By experiment, one obtains for Ti5Si3 (hexagonal, P63/mcm, Z = 2) a cell volume V of 246 Å³. Measurements on La2O3 (hexagonal, P-3m1, Z = 1) yield a cell volume V of 82 Å³. By experiment, one obtains for C5H6ON3Cl (P21/c, Z = 4, 100 K, diffraction) a cell volume V of 666 Å³. By experiment, one obtains for C16H13F6N5O (P1, 41 atoms per cell, 100 K, diffraction) a cell volume V of 400 Å³. Measurements on CdSe (zincblende, F-43m, Z = 4, 300 K) yield a cell volume V of 222 Å³. By experiment, one obtains for Cu8Ge5C4S16N8 (P42/mmc, 82 atoms per cell, 273 K, diffraction) a cell volume V of 2350 Å³. Measurements on TaAlCo2 (Fm-3m, 16 atoms per cell, powder, X-ray diffraction) yield a cell volume V of 209 Å³. Measurements on Ba3P3BrO10 (P212121, 68 atoms per cell, 293 K, diffraction) yield a cell volume V of 1140 Å³. By experiment, one obtains for CsNa3PbO4 (P-1, 36 atoms per cell, 293 K, diffraction) a cell volume V of 652 Å³. Measurements on HgTe (F-43m, Z = 4, diffraction) yield a cell volume V of 272 Å³. By experiment, one obtains for TmCrO3 (Pnma, 20 atoms per cell, powder, X-ray diffraction) a cell volume V of 215 Å³. Measurements on PuH3 (PuH3 type, hexagonal, P63/mmc, Z = 2) yield a cell volume V of 84 Å³.